DFT results

When UGa2BaCl8 (Pmmm) is calculated with r2SCAN+rVV10, the magnitude of CQ(Ga) is 7.24 MHz and the highest pure quadrupole resonance frequency of gallium is 3.89 MHz.
We ran DFT-HSE06 on a Ru_Y center in RuYNaH6 (F-43m) and found that its (-2/-1) level relative to the valence band maximum is 3.58 eV and its (-2/-1) level's depth below the conduction band minimum is 0.37 eV.
When a configurationally random alloy of Sc0.733Hf0.267Ru (Pm-3m) is calculated with DFT-r2SCAN, the ΔH_mix is -29.0 meV/atom, the solid-solution interaction parameter W is -0.296 eV per shared site, the ρ is 9.19 g/cm3 and the volume in excess of the Vegard's law prediction is -0.1 %.
We ran DFT-PBEsol on Sn2TiHf3 (Fmm2) and found that its average DOS within approximately ±0.2 eV of the Fermi level is 0.420 states/eV per atom, its VRH shear modulus G is 64.59 GPa, its Hill-averaged Young's modulus is 164.2 GPa, its Voigt-Reuss-Hill Poisson ratio ν_VRH is 0.271, its longitudinal wave velocity of the polycrystalline aggregate is 4.351 km s⁻¹ and its aggregate shear-wave velocity VS is 2.439 km s⁻¹.
When Rb2PdI6O18 (R-3) is calculated with DFT-r2SCAN, the calculated E_gap is 2.25 eV.
When HgLi2K3F9 (P-3m1) is calculated with DFT-HSE06, the calculated direct band gap is 1.28 eV and the calculated Eg (with SOC) is 1.22 eV.
We ran r2SCAN+rVV10 on Au3Ba3C16 (Pmm2) and found that its enthalpy of formation is -0.21 eV per atom.
When the junction between BiScO3 and La0.5Y0.5LuO3, coherently strained to (001)-oriented PrScO3 is calculated with a dielectric-dependent hybrid + SOC (remark: this method failed a lab check: barrier for electrons), the ΔEc (second layer relative to the first layer) is 2.64 eV.
When Cu6FeAlRh6O15 (P3m1) is calculated with r2SCAN+U, the ρ is 6.60 g/cm3 and the energy above the lowest-energy combination of other phases is 40 meV/atom.
We ran DFT-r2SCAN on Pd2RhMg8 (C2/m) and found that its Rh 4d partial density of states at the Fermi level per eV per Rh atom is 0.44 and its Pd 4d partial density of states at the Fermi level per eV per Pd atom is 0.10.
When Ni2In-type GaPtMn is calculated with r2SCAN0, the magnetic moment is 1.46 μB/atom. In experiments on it, the saturation moment per atom is 0.8767 μB (Ni2In type, powder, 4 K, VSM magnetometry).
We ran DFT-HSE06 on BiBa6Se2I3 (C2/m) and found that its calculated E_gap is 0.00 eV.
We ran r2SCAN+rVV10 on NpLiRbCl6 (P-31c) and found that its magnetic moment is 0.33 μB/atom.
When Ag2GeTeS2 (Imm2) is calculated with DFT-r2SCAN, the modulus of rigidity is 14 GPa and the elastic modulus is 38 GPa.
We ran DFT-HSE06 on Al2La4O (I4/mmm) and found that its mean atomic volume is 28.8 A^3/atom.
When GdEuH4 (P4/mmm) is calculated with DFT-r2SCAN, the ωp is 3.02 eV, the root mean square (RMS) electron velocity on the Fermi surface is 3.68 ×10⁵ m/s, the product of resistivity and mean free path is 20.8 ×10⁻¹⁶ Ω m², the smallest principal plasma frequency is 2.98 eV, the largest intraband plasma frequency is 3.09 eV and the ρ × λ (best axis) is 20.7 ×10⁻¹⁶ Ω m².
We ran r2SCAN with HSE06 band edges on a N_i center in Hf2N2Se (P63/mmc) and found that its (-1/+1) level relative to the valence band maximum is 0.46 eV, its (-1/+1) level's depth below the conduction band minimum is 1.01 eV, its (-3/-1) level relative to the valence band maximum is 1.10 eV and its (-3/-1) level's depth below the conduction band minimum is 0.37 eV.
When SnInRu2 (P4/mmm) is calculated with DFT-r2SCAN, the magnitude of CQ(In) is 31.8 MHz, the highest pure quadrupole resonance frequency of indium is 5.30 MHz, the Vzz(Sn) is -1.85 ×10²¹ V/m² and the quadrupole asymmetry parameter for tin is 0.00.
When CuCaGe2O6 (C2/c) is calculated with r2SCAN shifted to the HSE06 gap, the n(0) is 1.79, the ion-clamped dielectric constant is 3.22, the optical constant n at 589 nm is 1.82, the Δn (long-wavelength limit) is 0.061, the birefringence at a wavelength of 589 nm is 0.066 and the Vd is 39.
We ran r2SCAN+U+rVV10 shifted to the HSE06 gap on MnRbBr2F (P4/mmm) and found that its refractive index for 589 nm light polarised normal to the c axis is 1.85 and its real part of the refractive index for E ∥ c at 589 nm is 1.72.
When Pt (Fm-3m) is calculated with DFT-r2SCAN, the Pt–Pt nearest-neighbor distance is 2.79 Å.
When Li on Mg's site in Mg5Se4S (Immm) (site 2a at 0 0 0) is calculated with DFT-HSE06 (remark: further charges may be stable), the (-1/0) level relative to the valence band maximum is 0.03 eV and the (-1/0) level's depth below the conduction band minimum is 2.67 eV.
We ran DFT-r2SCAN on AlGaN2 (P3m1) and found that its ion-clamped dielectric constant is 4.76, its ionic permittivity is 4.20, its refractive index (RI) is 2.18, its optical anisotropy Δn is 0.031, its sub-bandgap reflectance is 0.138 and its electronic dipole polarizability is 5.79 Å³ per formula unit. Experimentally, Al0.5Ga0.5N (alloy, P63mc) has an electronic permittivity of 4.4 (film, in the basal plane, infrared ellipsometry).
When Ag2Se (silver(I) selenide) (Pnma) is calculated with DFT-r2SCAN, the magnetic moment is 0.00 μB/atom.